Calculations on rhombohedral LiClF$_{6}$ (R-3) with HSE06 (remark: doubtful: it relaxed to a cell whose proportions differ from the given one's by over 8%) yield a calculated band gap of 4.46 eV.

Calculations on orthorhombic intermetallic Yb$_{3}$Ga$_{8}$ (Immm) with r²SCAN yield a plasma frequency of 3.60 eV, a rms Fermi velocity of 4.24 ×10⁵ m/s, a resistivity times mean free path of 17.4 ×10⁻¹⁶ Ω m², a lowest plasma frequency of 2.26 eV, a highest plasma frequency of 4.22 eV and a resistivity times mean free path along best axis of 11.7 ×10⁻¹⁶ Ω m².

With GGA-PBEsol, we obtain for orthorhombic intermetallic V$_{4}$FeMo$_{3}$ (Fmmm) a lowest optical phonon at the zone centre (negative if imaginary) of 114.1 cm⁻¹.

With SevenNet-l3i5 (machine-learned potential), we obtain for K2Pd3Se4 (Fmmm) a formation energy of -0.71 eV/atom.

With r2SCAN+rVV10, we obtain for monoclinic BiY$_{4}$As$_{2}$Se (P2/m) a states at Fermi level with spin-orbit coupling of 0.25 per eV per atom.

With r2SCAN+rVV10, we obtain for Co$_\text{Pd}$ in orthorhombic niobium palladium silicide (NbPdSi) (Pnma) (1 of 8 replaced) a density of states within about 0.4 eV of the Fermi level of 0.534 states/eV per atom.

With r2SCAN+rVV10, we obtain for monoclinic RhY$_{4}$TeSe$_{2}$ (P2/m) a formation energy of -1.58 eV/atom.

Calculations on monoclinic sodium neptunium tin selenide (Na$_{2}$NpSnSe$_{4}$) (P2/m) with r2SCAN+rVV10 yield a net magnetic moment of 0.00 μB/atom.

Calculations on hexagonal scandium aluminum tin nitride (Sc$_{4}$AlSnN$_{2}$) (P-6m2) with r²SCAN (remark: metallic, and in good metals electrons carry most of the heat) yield a bulk over shear modulus of 1.40, a longitudinal sound speed of 7.13 km/s, a transverse sound speed of 4.32 km/s, a mean sound speed of 4.77 km/s, a Debye temperature of 557 K and a minimum lattice thermal conductivity of 1.4 W/(m K).

With PET-OMat-S (machine-learned potential), we obtain for triclinic ordered BaTeSe$_{0.5}$S$_{0.5}$ (P1) (biaxially strained by +2.4% in the (001) plane, cell otherwise fixed) (remark: without LO-TO splitting) a highest zone-center phonon frequency of 300 cm-1.

With r²SCAN, we obtain for CaIr4Si3 (P4/mmm) a states at the Fermi level per eV per atom of its element (Ca 3d) of 0.22, a states at the Fermi level per eV per atom of its element (Ir 5d) of 0.32 and a states at the Fermi level per eV per atom of its element (Si 3p) of 0.20.

With r2SCAN+rVV10, we obtain for neutral Vac$_\text{Ge}$ in tetragonal GeTe$_{2}$ (germanium ditelluride) (I-42d) (Ge-rich) a formation energy of 1.11 eV.

With r²SCAN, we obtain for a (1 1 -2)-oriented monoclinic CaGeP$_{2}$O$_{8}$ surface (C2/m) (top layer O, then O, from the bulk band edges) a surface ionization energy of 8.18 eV.

Calculations on K2HgCl4 (C2/m) with SevenNet-0+D3(BJ) (machine-learned potential) (remark: doubtful: it relaxed to a cell whose proportions differ from the given one's by over 8%) yield a volume of 28.1 Å³/atom. Experimentally, K2HgCl4 (Pnma) has a volume of 30.60 Å³/atom (diffraction).

Calculations on a nanosheet of monoclinic InBr$_{3}$ (indium(III) bromide) (C2/m) (3 monolayers) with rev-vdW-DF2 yield a cleavage energy of 0.19 J/m2.

Calculations on orthorhombic YNaCs2Sb2 (Ibam) with r2SCAN+rVV10 yield an electron mass (along c) of 0.63 m_e, an electron mass (along a) of 1.2 m_e and an electron mass (along b) of 3.4 m_e.

Calculations on Ti6InAl (P-6m2) with r²SCAN yield a volume of 17.4 Å³/atom.

With PET-OMAD-S (machine-learned potential), we obtain for tetragonal BAl$_{2}$P$_{2}$As (I-4m2) a lowest optical phonon at the zone centre (negative if imaginary) of 94.46 cm⁻¹.

With GGA-PBEsol, we obtain for cubic manganese germanide (Mn$_{3}$Ge) (Pm-3m) (uniaxial strain ε = -3% along [001]) a density of states within about 0.2 eV of the Fermi level of 1.100 states/eV per atom, a mean Fermi velocity of 1.931 10⁵ m/s, a spin polarisation near the Fermi level of 56.97 %, a largest spin moment on one atom of 1.682 μB, a magnetocrystalline anisotropy (positive for an easy axis) of 0.071 meV/atom and a magnetocrystalline anisotropy per volume (positive for an easy axis) of 0.983 MJ/m³. In the lab, Mn3Ge (P63/mmc) shows an ordered moment of 2.5 μB (for Mn, roughly, at 100 K, by neutron diffraction, on a powder). In the lab, unstrained Mn3Ge (D0_22, I4/mmm) shows a magnetic anisotropy constant of 0.91 MJ/m³ (298 K).

With HSE06 + spin-orbit coupling, we obtain for positive charge carriers (holes) in rhombohedral In$_{4}$CdP$_{4}$S (R3m) a Seebeck coefficient at 600 K (doping 1e+18 per cm³) of 561 μV/K, a Seebeck coefficient at 600 K (doping 1e+19 per cm³) of 365 μV/K, a Seebeck coefficient at 600 K (doping 1e+20 per cm³) of 184 μV/K and a Seebeck coefficient at 600 K (doping 1e+21 per cm³) of 64 μV/K.

Calculations on monoclinic potassium mercury chloride (KHg$_{5}$Cl$_{11}$) (C2/m) with r2SCAN+rVV10 yield an energy above hull of 0.0 meV/atom, a cohesive energy of 2.15 eV/atom, a density of 5.24 g/cm³ and a formation energy with spin-orbit coupling of -1.022 eV/atom.

Calculations on electrons in NbO2 (I41/a) with r2SCAN + spin-orbit coupling (remark: The undoped crystal's own electrons and holes change the coefficient by 10 μV/K or more up to 10¹⁹ per cm³ at 600 K and up to 10²⁰ at 900 K, and the second set's often at heavier doping and lower temperature too. Those values hang on the gap, and on giving electrons and holes the same relaxation time. r2SCAN usually makes a gap too narrow. HSE06 gives these bands a gap of 1.27 eV) yield a highest power factor over relaxation time (300 K) of 13 ×10¹⁰ W/(m K² s), a highest power factor over relaxation time (600 K) of 37 ×10¹⁰ W/(m K² s) and a highest power factor over relaxation time (900 K) of 62 ×10¹⁰ W/(m K² s).

Calculations on L12 NbIr$_{3}$(110) deposited on cubic Mg$_{2}$Ge(110) with r2SCAN+rVV10 yield a shortest distance across of 2.50 Å and an interface dipole of 0.62 eV.

Calculations on BaGeF6 (R-3m) with r²SCAN yield a hole mass (in the ab plane) of 2.6 m_e and a hole mass (along c) of 9.6 m_e.

Calculations on MoRe16OsAs42 (Cm) with r2SCAN+rVV10 yield an energy above competing phases of 29 meV/atom and a states at Fermi level of 0.27 per eV per atom.

Calculations on tetragonal B$_{5}$N$_{2}$P$_{2}$As (I-4m2) with GFN1-xTB (tight binding) yield a calculated smallest direct gap of 2.379 eV.

With HSE06, we obtain for electrons trapped by the film itself in amorphous Te$_{0.3333}$O$_{0.6667}$ (mean value for the sites sampled) (remark: this method missed its lab check; a learned potential made the glass) a vertical level above valence band (charge -1 to 0) of 0.97 eV, a vertical level below conduction band (charge -1 to 0) of 2.96 eV, a vertical level above valence band (charge -1 to -2) of 3.51 eV, a vertical level below conduction band (charge -1 to -2) of 0.41 eV, a vertical level above valence band (charge -2 to -1) of 0.93 eV and a vertical level below conduction band (charge -2 to -1) of 3.00 eV.

With r²SCAN, we obtain for K3Mg2CdF9 (P-3m1) an electron mass (in the ab plane) of 0.61 m_e and an electron mass (along c) of 0.69 m_e.

With HSE06, we obtain for the Si$_\text{Zr}$–Cl$_\text{O}$ complex in monoclinic zirconium dioxide (remark: the host may rearrange around Cl_O–Si_Zr(+3)) a transition level above valence band (+3/+1) of 0.50 eV and a transition level below conduction band (+3/+1) of 4.70 eV.

With HSE06, we obtain for F$_\text{O}$ in monoclinic calcium platinum tin oxide (Ca$_{2}$PtSnO$_{6}$) (P2$_{1}$/c) (site multiplicity 4, Wyckoff letter e, coordinates 0.14 0.2 0.45) a transition level above valence band (+1/0) of 1.85 eV, a transition level below conduction band (+1/0) of 0.91 eV, a transition level above valence band (0/-1) of 2.75 eV and a transition level below conduction band (0/-1) of 0.00 eV.

With HSE06, we obtain for the W$_\text{Hf}$–C$_\text{O}$ complex in monoclinic hafnia (P2$_{1}$/c) (remark: the host may rearrange around C_O–W_Hf(+8); C_O–W_Hf(+8) may not be converged; C_O–W_Hf can rearrange into a lower defect; the host may rearrange around C_O(+6); C_O(+6) may not be converged) a binding energy (positive if they attract) (Fermi level at the host's own trapped hole's level) of -2.53 eV.

Calculations on La$_\text{Sr}$ in monoclinic rubidium strontium thorium sulfide (Rb$_{2}$SrThS$_{4}$) (P2/m) with r2SCAN+rVV10 with HSE06 band edges (remark: further charges may be stable) yield a unpaired electrons (charge +1) of 0.00 and a unpaired electrons (charge 0) of 1.